HSE predicts that Al on Si's site in ZrSiO4 in I41/amd (remark: shallow levels aren't counted) has a most positive stable net charge of 1 e and a minimum stable defect charge q of -1 e.

r²SCAN gives rhombohedral Nb4Re(01-15) in R-3m, No. 166 a work function φ of 4.55 eV.

r²SCAN predicts that orthorhombic CaGa in Pnma, No. 62 has a Re(ε) at 633 nm of -3.9 and an ε2 at 633 nm of 14.

r²SCAN predicts that Li2AcAlO4 in I-42m has a per-atom electron population of the occupied O(2p) states of 5.1 and a barycentre of the filled part of the O 2p band referenced to the valence band edge Ev of -1.59 eV.

HSE06+D3(BJ) gives a freestanding sheet of monoclinic Sb4S2SeTe3 in Cm, No. 8 (1 ML) a theoretical energy gap of 1.29 eV.

r2SCAN+rVV10 gives TiP3N6 in Pnnm a magnetic moment of 0.00 Bohr magnetons per atom.

r²SCAN predicts that TiP2S6 in P42/m has a mean Bader atomic volume of titanium of 9.6 Å3, a mean Bader atomic volume of phosphorus of 10.8 Å3 and a mean Bader atomic volume of sulfur of 28.7 Å3.

SevenNet-0 (machine-learned potential) predicts that orthorhombic IrPdO4 in Cmmm, No. 65 has an E_f of -0.60 eV atom⁻¹.

r2SCAN+rVV10 predicts that rhombohedral K4LaNp3S8 in R-3m, No. 166 has an E_f of -2.01 eV atom⁻¹.

GGA-PBEsol predicts that Rb4KI5 in Immm has a unit cell dimension a of 5.118 angstrom, a cell parameter along the b axis of 7.251 angstrom, a c of 25.62 angstrom, a theoretical density of 3.547 g/cm3 and a mean nearest-neighbour distance of 3.597 angstrom.

HSE predicts that Se impurity on the Si site at the interface between C54-phase TiSi2(010) and Si(001) (1.35×10¹⁴/cm²) (remark: an idealized interface; the same calculation in r2SCAN failed its lab check) has an n-type Schottky barrier ΦBn of 0.36 eV and a hole Schottky barrier height of 0.79 eV.

r2SCAN+rVV10 gives monoclinic C4H6N7NaO2 in P21/c, No. 14 a bulk modulus K of 23 GPa.

HSE predicts that rhombohedral magnesium cyanamide (MgCN2) in R-3m, No. 166 has a unit cell dimension a of 3.270 angstrom, a c of 14.10 angstrom, a theoretical density of 2.454 g/cm3, a mean nearest-neighbour distance of 1.466 angstrom, a minimum distance from C to its nearest neighbors of 1.221 angstrom and a longest center-to-vertex distance in the C coordination polyhedron of 1.221 angstrom. Measurements on MgCN2 (R-3m) find a = 3.273, c = 14.128 Å (powder X-ray diffraction).

r²SCAN gives cubic Ti3TaC4(210) in Pm-3m, No. 221 (outermost layer TiTaC2, subsurface Ti2C2) a work function φ of 3.75 eV.

r2SCAN+SOC predicts that a neutral H interstitial in Zr4GeSi in P4/mcc (24-atom cell) has a density of states within about 0.4 eV of the Fermi energy of 0.456 states/eV per atom.

r²SCAN gives tetragonal MgCdS2(100) in P-4m2, No. 115 (film 14.2 angstroms in thickness) a CBM depth below vacuum of 3.77 eV.